Measured properties

- NaIO4 (scheelite type, I41/a, 24 atoms per cell): cell volume (experimental) 337.6 Å³, or 14.07 Å³ per atom
- Ag2ZnSnS4 (pirquitasite, I-4, 16 atoms per cell, natural mineral): cell volume (experimental) 362.5 Å³, or 22.66 Å³ per atom
- Be2SiO4 (phenacite, R-3, hexagonal axes, Z = 18): cell volume (experimental) 1097 Å³, or 8.71 Å³ per atom
- C5HO4N9 (P21/c, 76 atoms per cell, 100 K, diffraction): cell volume (experimental) 914.2 Å³, or 12.03 Å³ per atom
- C9H7I2Mo (P-1, Z = 2, 291 K, diffraction): cell volume (experimental) 515.5 Å³, or 13.57 Å³ per atom
- PuCo2 (Fd-3m, Z = 8, diffraction): cell volume (experimental) 349.2 Å³, or 14.55 Å³ per atom
- ZnV2O4 (spinel, Fd-3m, Z = 8): cell volume (experimental) 595.7 Å³, or 10.64 Å³ per atom
- C5H3N2O2 (Fmmm, 96 atoms per cell, 293 K, diffraction): cell volume (experimental) 946.5 Å³, or 9.86 Å³ per atom
- Fe3Sn (Ni3Sn type (D0_19), P63/mmc, Z = 2, X-ray diffraction): cell volume (experimental) 112.5 Å³, or 14.06 Å³ per atom
- BaNi2As2O8 (R-3, hexagonal axes, Z = 3, diffraction): cell volume (experimental) 500 Å³, or 12.82 Å³ per atom
- PrSi2 (ThSi2 type, I41/amd, Z = 4, X-ray diffraction): cell volume (experimental) 235.2 Å³, or 19.60 Å³ per atom
- Lu4Ge6Rh7 (Im-3m, Z = 2, diffraction): cell volume (experimental) 560.3 Å³, or 16.48 Å³ per atom
- Nd2S3O12 (C2/c, Z = 4, diffraction): cell volume (experimental) 941.6 Å³, or 13.85 Å³ per atom
- Na2CdPb (F-43m, 16 atoms per cell, diffraction): cell volume (experimental) 403.6 Å³, or 25.22 Å³ per atom
- C6H3NS2 (P21/c, 48 atoms per cell, 293 K, diffraction): cell volume (experimental) 615 Å³, or 12.81 Å³ per atom
- Ba2In13Ir4 (Cmc21, 76 atoms per cell, 293 K, diffraction): cell volume (experimental) 1784 Å³, or 23.47 Å³ per atom
- KBiF6 (P-4c2, Z = 2, diffraction): cell volume (experimental) 277.3 Å³, or 17.33 Å³ per atom
- TbCrO4 (I41/a, 24 atoms per cell, X-ray powder diffraction): cell volume (experimental) 288 Å³, or 12.00 Å³ per atom
- ZnPo (F-43m, Z = 4, diffraction): cell volume (experimental) 251.1 Å³, or 31.39 Å³ per atom
- Ca2VP3O11 (P21/c, 68 atoms per cell, 296 K, diffraction): cell volume (experimental) 798.3 Å³, or 11.74 Å³ per atom
- CrVO4 (Cmcm, Z = 4): cell volume (experimental) 276.4 Å³, or 11.52 Å³ per atom
- TiMn2O4 (H1_1 (spinel type), Fd-3m, Z = 8, diffraction): cell volume (experimental) 656.2 Å³, or 11.72 Å³ per atom
- Dy6FeSb2 (P-62m, 9 atoms per cell, diffraction): cell volume (experimental) 238.1 Å³, or 26.45 Å³ per atom
- Ga2PdBr8 (C2/m, 22 atoms per cell, diffraction): cell volume (experimental) 736 Å³, or 33.46 Å³ per atom
- KCr2PbF9 (Pnma, 52 atoms per cell, 293 K, diffraction): cell volume (experimental) 739.7 Å³, or 14.23 Å³ per atom
- Ga2CuSe3O10 (Pmna, Z = 4, 173 K, diffraction): cell volume (experimental) 838 Å³, or 13.09 Å³ per atom
- UAl2 (fcc, Fd-3m, 24 atoms per cell): cell volume (experimental) 476.6 Å³, or 19.86 Å³ per atom
- C2H5O2N11 (P-1, Z = 2, 153 K, diffraction): cell volume (experimental) 417.6 Å³, or 10.44 Å³ per atom
- TlBr (Pm-3m, Z = 1, 298 K): cell volume (experimental) 63.32 Å³, or 31.66 Å³ per atom
- UReC2 (Pnma, 16 atoms per cell): cell volume (experimental) 190 Å³, or 11.88 Å³ per atom
- InAs (cubic, F-43m, Z = 4, 300 K): cell volume (experimental) 222.4 Å³, or 27.80 Å³ per atom
- PuBe13 (NaZn13 type, Fm-3c, 112 atoms per cell): cell volume (experimental) 1086 Å³, or 9.69 Å³ per atom